Simulation summary

BiNa2SbSe4 (space group I-4m2, tetragonal) by r²SCAN+rVV10 shifted to the HSE06 gap => real part of the refractive index at 589 nm with the electric field perpendicular to c 3.56, c-axis refractive index at 589 nm 3.89
Cu4LaBa2 (space group R-3m, rhombohedral) by r²SCAN+rVV10 => interlayer sliding barrier 0.73 meV Å⁻², energy barrier for interlayer sliding at the more resistant gap if two exist 0.73 meV Å⁻²
Rb5KBr6 (space group Cm, monoclinic) by PBEsol => total (electronic + ionic) dielectric constant 5
Sn4AuSeS2 (space group P2/m, monoclinic) by r2SCAN => shear elastic modulus 21.6 GPa, Young's modulus of elasticity 57.7 GPa, Poisson's ratio (μ) 0.34, density ρ 6.97 g cm⁻³, bulk modulus 58.0 GPa, universal anisotropic index 2.2
TaNaS3 (space group C2/c, monoclinic) by r2SCAN => cell volume per atom 23 Å³/atom
La2Ni3Al9 (space group C2/c) by r2SCAN => average Bader volume of La 21.6 Å³, average Bader volume of Ni 22.9 Å³, average Bader volume of Al 13.7 Å³
ZnTe, Si(Te), 1 out of 16 by DD-RSH-CAM (remark: doubtful) => total spin moment per cell 0.250 Bohr magnetons, maximum site-projected spin moment 0.040 Bohr magnetons
NaSi (space group C2/c), Al on Si's site, site 8f at 0.1 0.46 0.86 by HSE06 (remark: further charges may be stable) => (+/0) level relative to the valence band maximum 0.24 eV, (+/0) level's depth below the conduction band minimum 1.44 eV, (0/-) level relative to the valence band maximum 0.64 eV, (0/-) level's depth below the conduction band minimum 1.04 eV
Ag2CdSiS4 (space group I-4), temperature: 300 by r2SCAN => largest principal value of the r2SCAN BTE lattice thermal conductivity tensor at 300 K 0.54 W m⁻¹ K⁻¹, direction-averaged phonon thermal conductivity of the isotopically pure crystal at 300 K from the Boltzmann transport equation with r2SCAN 0.51 W m⁻¹ K⁻¹, four-phonon contribution to the total scattering rate of heat-carrying phonons at 300 K (BTE, r2SCAN) 36.4 %, κ-weighted median phonon MFP (r2SCAN, BTE, 300 K) 5.8 nm, a-axis lattice thermal conductivity at 300 K (r2SCAN, phonon BTE) 0.54 W m⁻¹ K⁻¹, κph(300 K) parallel to b from the Peierls–Boltzmann equation at the r²SCAN level 0.54 W m⁻¹ K⁻¹
AlInBeSe4 (space group I-4, tetragonal) by r²SCAN shifted to the HSE06 gap => computed absorption threshold measured from the band-gap energy 0.05 eV, direct absorption edge (α = 10 μm⁻¹) 3.44 eV, direct-transition absorption coefficient α(589 nm) 0.00 per μm, maximum theoretical PV efficiency for a 0.5-micrometer-thick absorber (direct absorption only) 9.3 %
ZnSiO3 (space group Ibam, orthorhombic) by r2SCAN => Vzz at the Zn nucleus 6.56 ×10²¹ V/m², asymmetry parameter η of the Zn EFG tensor 0.36, absolute value of eQV_zz/h at the zinc nucleus 19.4 MHz, highest nuclear quadrupole resonance frequency of zinc 5.67 MHz, Vzz at the Si nucleus -1.74 ×10²¹ V/m², asymmetry parameter η of the Si EFG tensor 0.54
Pt2TaSe3 (space group P21/m, monoclinic) by r²SCAN+rVV10 => Pt 5d projected DOS at the Fermi level (states/eV per Pt atom) 0.33, Ta 5d projected DOS at the Fermi level (states/eV per Ta atom) 0.40, Se 4p projected DOS at the Fermi level (states/eV per Se atom) 0.28
Au5Rb4Fr (space group P4/mmm, tetragonal) by r2SCAN => distance to the convex hull 23 meV/atom, density ρ 7.22 g cm⁻³, SOC-corrected formation energy -0.242 eV/atom
stillwellite-type BaBPO5, N(O), Wyckoff 6c, x = 0.14, y = 0.32, z = 0.96 by r²SCAN with HSE06 band edges => FWHM at 300 K of the luminescence from electron capture by a centre of charge 0 0.86 eV
GaCuLa2Se5 (space group Cmc21, orthorhombic), Va(Se), Wyckoff position 4a at (0, 0.31, 0.34), chemical potentials most favourable to the defect by r²SCAN+rVV10 with HSE06 band edges => defect formation energy E^f for a mid-gap Fermi level 1.38 eV
InAgBaSe3 (space group P21/m, monoclinic) by HSE06 + spin-orbit coupling => intrinsic electron or hole concentration at 900 K 1.3e+16 cm^-3
MnFeTi2O6 (space group P1) by r²SCAN+U => rms atomic displacement of manganese per Cartesian direction at 298 K 0.078 angstrom, rms atomic displacement of iron per Cartesian direction at 298 K 0.075 angstrom, rms atomic displacement of titanium per Cartesian direction at 298 K 0.066 angstrom, rms atomic displacement of oxygen per Cartesian direction at 298 K 0.076 angstrom
Hf4PdGa3 (space group Pmm2) by r2SCAN => ΔEf -0.6 eV/atom
Zn2CdMgSe2S2 (space group Cm, monoclinic) by PET-OMat-S+D3(BJ) (machine-learned potential) => cell volume per atom 23 Å³/atom
Al2CoFe (space group P4/mmm, tetragonal) by r2SCAN => Vzz at the Fe nucleus 2.05 ×10²¹ V/m², asymmetry parameter η of the Fe EFG tensor 0.00, Vzz at the Co nucleus -0.32 ×10²¹ V/m², asymmetry parameter η of the Co EFG tensor 0.00, absolute value of eQV_zz/h at the cobalt nucleus 3.25 MHz, highest nuclear quadrupole resonance frequency of cobalt 0.696 MHz
WTiP2 (space group Imm2, orthorhombic) by r2SCAN => magnetic moment 0.0 Bohr magnetons per atom
Rh3Ni2Sr (space group P6/mmm, hexagonal) by r2SCAN => absolute value of eQV_zz/h at the nickel nucleus 3.17 MHz, highest nuclear quadrupole resonance frequency of nickel 1.59 MHz, Vzz at the Rh nucleus 3.45 ×10²¹ V/m², asymmetry parameter η of the Rh EFG tensor 0.26
monoclinic ZrLi2O3 by BEEF-vdW, with its ensemble's spread => ΔEf -2.8 eV/atom [lab value: formation enthalpy -1762.3 kJ/mol (298 K)]
TiW3(PO4)6 (space group P1) by r²SCAN+U => distance to the convex hull 5 meV/atom, density ρ 4.14 g cm⁻³
RhTi4Hf (space group C2/m, monoclinic) by r2SCAN => incompressibility 133 GPa
Al(110) deposited on Pt5Se4(001) by r²SCAN+rVV10 => work of separation (WoS) 1.68 J/m2, smallest cross-interface atomic separation 2.37 angstrom, ΔΦ (Al relative to Pt5Se4) -1.16 eV
Pb5Ti5O14 (space group P1), Pb vacancy, site 1a at 0.8 0.22 0.41, in the growth that favours it most by r²SCAN with HSE06 band edges (remark: further charges may be stable; Its formation energy is below zero at every Fermi level, so either the crystal takes up this defect in bulk, or a competing phase that would limit it isn't listed) => formation energy in the +2 charge state with the Fermi level at the valence band maximum -1.17 eV, formation energy in the 0 charge state with the Fermi level at the valence band maximum -0.18 eV, formation energy in the -2 charge state with the Fermi level at the valence band maximum 1.25 eV
Pr3WO9B (space group P63, hexagonal), absolute temperature 300 K by r2SCAN => median free path of the heat carriers 31 nm, median vg of heat-carrying phonons 2.7 km s⁻¹, median τ of heat-carrying phonons 9.7 ps
VLi5P3 (space group Imm2, orthorhombic), double counting: fixed, bands: r2scan, kelvin: 600 by r²SCAN+DMFT at 600 K with a fixed double counting, paramagnetic => Eg (DMFT, paramagnetic) 0.0 eV, maximum single-axis long-lived local moment of the paramagnetic phase from DMFT 0.96 Bohr magnetons, largest unscreened (instantaneous) local moment along one axis within DMFT 1.92 Bohr magnetons
K2CoS2 (space group Ibam) by r²SCAN+rVV10 => absolute value of eQV_zz/h at the cobalt nucleus 15.6 MHz, highest nuclear quadrupole resonance frequency of cobalt 3.25 MHz, Vzz at the S nucleus -4.24 ×10²¹ V/m², asymmetry parameter η of the S EFG tensor 0.09, absolute value of eQV_zz/h at the sulfur nucleus 7.11 MHz, highest nuclear quadrupole resonance frequency of sulfur 3.56 MHz
Al3Zr2 (space group P4/m, tetragonal) by r2SCAN => elastic constant C11 197 GPa, elastic constant C12 59.0 GPa, elastic constant C13 69.4 GPa, elastic constant C33 170 GPa, elastic constant C44 105 GPa, elastic constant C66 63.3 GPa
CdTe2 (space group P-421m) by HSE06 => computed band gap 1.5 eV [lab value: CdTe2 (Pa-3): band gap 1.08 eV (film, indirect gap)]